r2SCAN+rVV10 shifted to the HSE06 gap predicts that Ba2Ca2P2O in I4/mmm, #139 has a refractive index at long wavelengths of 2.65, an electronic permittivity of 7.03, a refractive index at 589 nm of 2.82, a birefringence at long wavelengths of 0.192, a birefringence at 589 nm of 0.004 and an onset of direct absorption at 1 per μm of 1.16 eV.

GGA-PBEsol gives Li2Si3O7 in Pbcm, #57 (-0.8% strain applied along the [100] axis) a volume of 12.0 Å³ per atom. Measurements on unstrained Li2Si3O7 (Pbcm) find a volume of 11.95 Å³/atom (298 K, diffraction).

r²SCAN gives CaTiSiO5 in C2/c, #15 a volume of 11.5 Å³ per atom. Experiment gives it a volume of 11.43 Å³/atom (diffraction).

r²SCAN predicts that Ca3GaP3 in Cmce, #64 has a hole mass (along c) of 0.48 m_e, a hole mass (along b) of 1.1 m_e and a hole mass (along a) of 1.2 m_e.

r²SCAN gives Mn3FeCo4Sb2 in I4/mmm, #139 a shear modulus of 57 GPa and a Young's modulus of 146 GPa.

r²SCAN predicts that the (0001) facet of RbCd(CO3)F in P-6m2, #187 (terminated by a half layer of RbF, with CdCO3 beneath, from the bulk band edges) has a surface ionization energy of 4.94 eV.

PBEsol+DMFT at 600 K with a fixed double counting predicts that YFe2AlC in Cmcm, #63 (double counting: fixed, bands: pbesol, kelvin: 600) has a magnetic ions' share of the states at the poorer edge of the gap by DMFT, taken as 0 if there is no gap or a wide band sets it of 0.00 %.

TPSS predicts that SrRu2O6 in P-31m (remark: doubtful: it includes the strain energy of another functional's geometry) has a formation energy of -1.42 eV per atom.